{"formula": "IrAu₃Zn₆ intermetallic", "sg": "No. 11", "xc": "r2SCAN", "hull distance [meV atom⁻¹]": 47, "E_coh [eV atom⁻¹]": 2.83, "total density of states (TDOS) at EF [per eV per atom]": 0.25, "band value of the electronic specific heat coefficient [mJ/(mol K²)]": 5.9, "D_calc [g/cm3]": 12.99, "heat of formation with spin-orbit effects included [eV atom⁻¹]": -0.203}
{"formula": "MnAu₃Zn₅ intermetallic", "sg": "No. 193", "xc": "r2SCAN", "hull distance [meV atom⁻¹]": 23, "E_coh [eV atom⁻¹]": 2.52, "total density of states (TDOS) at EF [per eV per atom]": 0.22, "band value of the electronic specific heat coefficient [mJ/(mol K²)]": 4.59, "D_calc [g/cm3]": 11.59, "heat of formation with spin-orbit effects included [eV atom⁻¹]": -0.210}
{"formula": "Heusler Au2ZrIn", "sg": "Fm-3m", "xc": "r2SCAN", "hull distance [meV atom⁻¹]": 29, "E_coh [eV atom⁻¹]": 4.26, "total density of states (TDOS) at EF [per eV per atom]": 0.31, "band value of the electronic specific heat coefficient [mJ/(mol K²)]": 2.88, "D_calc [g/cm3]": 12.84, "heat of formation with spin-orbit effects included [eV atom⁻¹]": -0.541}
{"formula": "monoclinic zirconia (ZrO2)", "lab value": "volume 11.88 Å³/atom (diffraction), density 5.7 g/cm³ (monoclinic), bulk modulus 159 GPa (powder, 298 K, synchrotron X-ray diffraction under hydrostatic pressure), heat capacity 55.5 J/(mol K) (298 K, unstabilized)", "xc": "r2SCAN", "mean atomic volume Vat (T = 300 K) [Å³ per atom]": 11.91, "crystal density (300 K) [g/cm3]": 5.72, "static-lattice bulk modulus [GPa]": 180, "heat capacity at constant pressure (T = 300 K) [J/(mol K)]": 57.0, "mass-specific heat capacity at room temperature [kJ/(kg K)]": 0.463}
{"formula": "titanium oxide Ti₃O", "sg": "No. 167", "xc": "PBEsol+DMFT", "Sommerfeld coefficient γ [mJ/(mol K²)]": 5.512}
{"formula": "Zr₆Co₂Rh intermetallic", "sg": "No. 71", "xc": "r2SCAN", "hull distance [meV atom⁻¹]": 48, "E_coh [eV atom⁻¹]": 5.74, "total density of states (TDOS) at EF [per eV per atom]": 0.77, "band value of the electronic specific heat coefficient [mJ/(mol K²)]": 16.29, "D_calc [g/cm3]": 7.44}
{"formula": "Ca₂Co₂SiN", "sg": "No. 71", "case": "under biaxial strain of -1.5% in the (010) plane, other dimensions fixed", "xc": "PBEsol+DMFT", "Sommerfeld coefficient γ [mJ/(mol K²)]": 10.872}
{"formula": "sodium chromium plutonium sulfide Na₂CrPuS₄", "sg": "No. 10", "xc": "r2SCAN", "hull distance [meV atom⁻¹]": 79, "E_coh [eV atom⁻¹]": 4.11, "total density of states (TDOS) at EF [per eV per atom]": 0.05, "band value of the electronic specific heat coefficient [mJ/(mol K²)]": 0.96, "D_calc [g/cm3]": 4.69, "heat of formation with spin-orbit effects included [eV atom⁻¹]": -1.518}